Computed values

Calculations on Ag2Hf2O5 (C2/m) (no spin) with r2SCAN yield a calculated density of 8.32 g/cm³ and an atomisation energy per atom of 6.15 eV per atom.

Calculations on Ge0.5Sb0.12Te0.38 glass with r2SCAN+rVV10 (remark: a learned potential made the glass) yield a mass density (ρ) of 5.513 g/cm³, a Young's modulus of 34.813 GPa, an average coordination number of 3.167, an average bond length d_avg of 2.650 angstrom and an E_form of 0.088 eV per atom.

With a learned potential, we obtain for As0.21S0.79 glass a mass density (ρ) of 2.481 g/cm³, an atom density of 36.394 atoms/nm³ and an average coordination number of 2.210.

Calculations on glassy Pd0.81Cu0.05Si0.14 with r2SCAN (remark: a learned potential made the glass) yield a mass density (ρ) of 10.5 g/cm³.

Calculations on MnPd2Pb (Fm-3m) ((001) biaxial strain, ε = -1.2%) with r2SCAN yield a calculated density of 11.43 g/cm³, a ⟨dNN⟩ of 2.820 angstrom, a minimum first-shell distance around Pd of 2.820 angstrom, a d_max from Pd to its first coordination shell of 2.820 angstrom and a strain along the (001) plane normal of 2.350 %.

With r2SCAN, we obtain for Hg2CdTe3 (I4/mmm) a calculated density of 8.771 g/cm³, a ⟨dNN⟩ of 3.027 angstrom, an a of 4.281 angstrom, a length of lattice vector c of 18.52 angstrom and a mean distance between the cadmium site and the 6 closest atoms of 3.031 angstrom.

With r2SCAN, we obtain for L12 CrPt3 a calculated density of 17.89 g/cm³, a ⟨dNN⟩ of 2.755 angstrom, an a of 3.896 angstrom and a mean distance between the platinum site and the 12 closest atoms of 2.755 angstrom. As measured, it has a = 3.873 Å (diffraction).

Calculations on TaO2F (P6/mmm) with r2SCAN yield a calculated density of 6.21 g/cm³, an E_hull (compound itself excluded from the hull) of 49 meV atom⁻¹ and an atomisation energy per atom of 6.86 eV per atom.